Simulation summary

Compound, Space group, Theory, Result, observed
CaU2O6, Immm, HSE06, theoretical direct gap E_g^dir 2.56 eV, -
yellow-phase CsSnI3, -, HSE06, theoretical direct gap E_g^dir 2.76 eV; theoretical band gap with SOC 2.52 eV; theoretical smallest same-k valence-to-conduction gap with SOC 2.57 eV, -
ordered Mg0.25Cd0.75Te, Amm2, GW (G₀W₀@r2SCAN), theoretical direct gap E_g^dir 2.21 eV; quasiparticle renormalization factor Z at the VBM 0.78; quasi-particle pole strength at the conduction band bottom 0.80; theoretical band gap with SOC 1.96 eV; theoretical smallest same-k valence-to-conduction gap with SOC 1.96 eV, -
ordered W0.5Mo0.5S2, P-6m2, r2SCAN+rVV10, theoretical direct gap E_g^dir 1.58 eV; theoretical band gap with SOC 0.97 eV, "W0.5Mo0.5S2 (alloy, P63/mmc): smallest direct gap = 1.86 eV (300 K, A exciton transition energy, exciton binding not added); W0.5Mo0.5S2 (alloy, P63/mmc): band gap = 1.4 eV (photoluminescence at ambient conditions)"
NaSi3As3, Pbam, r2SCAN, theoretical direct gap E_g^dir 1.74 eV, -
PtIn10S10, Pbam, HSE06, theoretical direct gap E_g^dir 0.35 eV; theoretical band gap with SOC 0.33 eV; theoretical smallest same-k valence-to-conduction gap with SOC 0.33 eV, -
Al3BC, P63/mmc, HSE06, theoretical direct gap E_g^dir 2.35 eV; theoretical band gap with SOC 0.99 eV, -
LaAg2SbSe4, Imma, HSE06, theoretical direct gap E_g^dir 1.36 eV; theoretical band gap with SOC 0.61 eV; theoretical smallest same-k valence-to-conduction gap with SOC 1.26 eV, -
Zn2MnSbO6, P2_1/m, HSE06, theoretical direct gap E_g^dir 2.44 eV; theoretical band gap with SOC 2.29 eV, -
Na2HfWO6, R-3, r2SCAN, theoretical direct gap E_g^dir 2.93 eV; theoretical band gap with SOC 2.80 eV, -
KB3S5, C2, r2SCAN, theoretical direct gap E_g^dir 2.76 eV, -
Ba2InRuO6, Fm-3m, r2SCAN, theoretical direct gap E_g^dir 1.42 eV, -